* Sc2C (discandium carbide) [Fd-3m]: r2SCAN meta-GGA mean atomic volume 17.7 Å^3/atom
* SnP3 (tin triphosphide) [R-3m]: r2SCAN+rVV10 mean atomic volume 20.9 Å^3/atom [experiment: volume 20.65 Å³/atom (diffraction)]
* RhZnBi4 [P4/mmm]: DFT (PBEsol) mean atomic volume 26.0 Å^3/atom
* CoNiCuGa [F-43m]: r2SCAN meta-GGA mean atomic volume 11.6 Å^3/atom